Simulation summary

Compound; Space group; System; Method; Result; experiment
Mn2AsP; P-6m2; -; r2SCAN meta-GGA; maximum ρλ over the transport axes 22.3 ×10⁻¹⁶ Ω m²; -
AgCuIn2Se4; I-42m; at 300 K; r²SCAN+rVV10; "cubic-to-harmonic force ratio in percent at classical thermal displacements 24; four-phonon scattering as a percentage of all scattering of heat-carrying phonons 36; coherence contribution to lattice thermal conductivity in percent 6"; -
Ni2CaAs2; P-3m1; -; r2SCAN meta-GGA; "Im ε_inter at ħω = 0.5 eV 30; Im ε_inter at ħω = 0.75 eV 32; Im ε_inter at ħω = 1 eV 12; Im ε_inter at ħω = 1.25 eV 13; Im ε_inter at ħω = 1.5 eV 22; Im ε_inter at ħω = 2 eV 9.9"; -
KRbSe; F-43m; -; DFT (PBEsol); conduction-band effective mass 0.31 mₑ; -
V2In2O7; C2/m; (0 1 0)-oriented surface; r2SCAN meta-GGA; surface formation energy 0.80 J/m^2; -
MgCa2As2; Cmc2_1; -; r²SCAN+rVV10; energy offset between the first and second valence bands 0.00 eV; -
WLa2N3; Immm; -; r2SCAN meta-GGA; "Im ε_inter at ħω = 3 eV 6.7; Im ε_inter at ħω = 5 eV 6.9"; -
normal spinel Fe2ZnO4; -; -; DFT (PBE); volume 10.9 Å³/atom; volume 10.74 Å³/atom (diffraction)